Molybdenum
Ionization potential: 7.09 eV

Tin
Ionization potential: 7.34 eV

Francium
Ionization potential: 4.07 eV

Calcium
Ionization potential: 6.11 eV